Crystal, Symmetry, Case, Theory, Remark, Result, measured
Mg₂Zn₂Ga₃, C2/m, -, DFT-r2SCAN, -, elastic constant (C44) 14.2 GPa; elastic constant (C55) 23.7 GPa; elastic constant (C66) 18.9 GPa; elastic constant (C15) -9.6 GPa; elastic constant (C25) 18.4 GPa; elastic constant (C35) -5.6 GPa, -
Ho₃As₂S, Immm, -, DFT-r2SCAN, -, bulk modulus 91 GPa, -
NbMo7, R-3m, "Sc substituting for Nb, 1 in 4", r2SCAN+SOC, -, density of states within about 0.4 eV of the Fermi level 0.498 states/eV per atom, -
Au2CuSbSe4, I-42m, -, MACE-MPA-0 (machine-learned potential), -, lowest optical phonon at the zone centre (negative if imaginary) 15.52 cm⁻¹, -
cubic perovskite RbYbF₃, -, -, DFT-r2SCAN, -, field gradient Vzz (Rb) 0.00 ×10²¹ V/m²; field gradient Vzz (Yb) 0.00 ×10²¹ V/m²; field gradient Vzz (F) 1.06 ×10²¹ V/m²; field gradient's asymmetry (F) 0.00, -
YPSe₃S, P1̄, V_S, DD-RSH-CAM, further charges may be stable, transition level above valence band (+1/0) 1.01 eV; transition level below conduction band (+1/0) 1.58 eV, -
MgB4O5(OH)4·7H2O, P-1, -, r2SCAN with spin–orbit coupling, -, valence spin splitting 0.00 meV; valence spin splitting coefficient α 0.00 eV Å; conduction spin splitting 0.00 meV; conduction spin splitting coefficient α 0.00 eV Å, -
TbCuW2O8, P-1, -, DFT-r2SCAN, -, hydrostatic bulk modulus 120 GPa, -
Sc₆Zn₆SnPb₂, C2/m, at 6 GPa, DFT (LDA), -, density of states within about 0.4 eV of the Fermi level 0.727 states/eV per atom, -
Fe₆CoPt₂Rh, P4mm, -, DFT-r2SCAN, -, net magnetic moment 2.10 μB/atom, -
La₃IrPt, C2/m, -, DFT-r2SCAN, -, mean Bader charge (La) 1.27 e; mean Bader charge (Ir) -1.98 e; mean Bader charge (Pt) -1.84 e, -
PrFe₄P₁₂, Im3̄, -, HSEsol, 4f moments left out, net magnetic moment 0.03 μB/atom, -
TiSi₁₇N₂₄, Pm, -, DFT-r2SCAN, -, shear modulus 120 GPa; Young's modulus 309 GPa, -
L21 Ni₂MnSn(111) surface, -, "terminated by Ni over Sn and, on the other side, terminated by Mn over Ni", DFT-r2SCAN, -, mean surface energy 1.61 J/m²; mean tensile surface stress averaged over directions 1.0 N/m, -
Mg₅Pt₆Ga, Immm, -, DFT-r2SCAN, -, reflectance (450 nm) 56 %; reflectance (550 nm) 57 %; reflectance (633 nm) 61 %; reflectance (650 nm) 61 %, -
Ca₃Co₄P₄, I4̄3m, -, DFT-r2SCAN, -, field gradient Vzz (Ca) -6.88 ×10²¹ V/m²; field gradient's asymmetry (Ca) 0.00; quadrupole coupling size (Ca) 6.79 MHz; highest NQR line (Ca) 1.45 MHz; field gradient Vzz (Co) -0.05 ×10²¹ V/m²; field gradient's asymmetry (Co) 0.00, -
TeO₃, C2/m, -, DFT-HSE06, -, calculated least direct gap 4.13 eV; calculated band gap with spin-orbit coupling 3.94 eV; calculated least direct gap with spin-orbit coupling 4.14 eV, TeO3 (R-3c): band gap = 3.1 eV (reanalysis of a published diffuse reflectance spectrum)
GaAl₃BAs₅, R3m, -2.25% biaxial strain in the (0001) plane, DFT-HSE06, -, lattice constant a 3.811 Å; lattice constant c 48.58 Å; density 4.371 g/cm³; mean distance to the nearest neighbour 2.313 Å; shortest distance from Ga to its first shell of neighbours 2.382 Å; longest distance from Ga to its first shell of neighbours 2.435 Å, -
Mg₂Pd₃Sb(011̄2) surface, P3̄m1, -, DFT-r2SCAN, -, work function 4.25 eV, -
TaSn₂(0001) surface, P6₄22, 12.3 Å film, DFT-r2SCAN, -, work function 4.27 eV, -
AlSiO₃, P3̄1m, "+2% uniaxial strain along [1-100], other dimensions held", TASK, -, hole mass (harmonic mean over directions) 0.882 m_e, -
ordered Cs₂Ge₀.₅Si₀.₅S₃, Cm, -, r2SCAN+rVV10, -, hole mass (at 3° from a) 4.6 m_e; hole mass (along b) 7.7 m_e; hole mass (at 3° from the normal to the ab plane) 15 m_e, -
o-LuFeO₃(100) surface, -, 8.3 Å film, HSE12s, -, calculated band gap 3.40 eV, "LuFeO3 (Pnma): optical gap = 2.06 eV (taking the gap as direct, at an unstated temperature, from a Tauc plot of absorbance, on a powder)"
BeCdGe₂P₄, I4̄, "Mn_Ge, site 2d at 0 0.5 0.75", r2SCAN with HSE06 band edges, -, zero phonon line (hole capture at charge -1) 0.94 eV; relaxation energy (hole capture at charge -1) 0.12 eV; mean phonon energy (hole capture at charge -1) 32 meV; emission peak if radiative (hole capture at charge -1) 0.81 eV, -
"junction between Al₀.₃₇₅Ga₀.₆₂₅P and AlP, (001) orientation, at the in-plane lattice constant of GaP", -, -, HSE06 with spin–orbit coupling, -, electron barrier from the first layer into the second -0.391 eV; hole barrier from the first layer into the second 0.380 eV; calculated first layer's gap 2.215 eV; calculated second layer's gap 2.204 eV, -
FeGe₂, Fm3̄m, -, DFT-r2SCAN, -, "electrons per atom (filled shells, Fe 3d) 6.8; band centre from the Fermi level (filled shells, Fe 3d) -2.91 eV; electrons per atom (filled shells, Ge 4s) 1.5; band centre from the Fermi level (filled shells, Ge 4s) -9.02 eV; electrons per atom (filled shells, Ge 4p) 2.7; band centre from the Fermi level (filled shells, Ge 4p) -4.12 eV", -
Zr₂NiIr, Pmn2₁, -, DFT-r2SCAN, -, mean Bader basin volume (Zr) 14.0 Å³; mean Bader basin volume (Ni) 17.4 Å³; mean Bader basin volume (Ir) 25.3 Å³, -
Li₂AgF₄, C2/c, -, DFT-r2SCAN, -, energy above hull 33 meV/atom; cohesive energy 3.71 eV/atom; density 4.30 g/cm³, -
HfCu₂Ga₂, P4/nmm, -, DFT-r2SCAN, -, resistivity times mean free path along worst axis 14.7 ×10⁻¹⁶ Ω m², -
Ag₃Bi₃TiSe₈, R3̄m, -, r2SCAN+rVV10 shifted to the HSE06 gap, -, refractive index at 589 nm (across c) 4.30; refractive index at 589 nm (along c) 4.57, -
V3Cu, Cmmm, at 5 GPa, DFT-HSE06, -, lowest optical phonon at the zone centre (negative if imaginary) 83.07 cm⁻¹, -
CaCuO₂, P4/mmm, "+2% uniaxial strain along [100], other dimensions held", rev-vdW-DF2, -, "density of states within about 0.2 eV of the Fermi level 0.186 states/eV per atom; mean Fermi velocity 6.487 10⁵ m/s; energy relative to the unstrained cell 4.217 meV/atom; uniaxial stress, positive in tension 5.462 GPa", -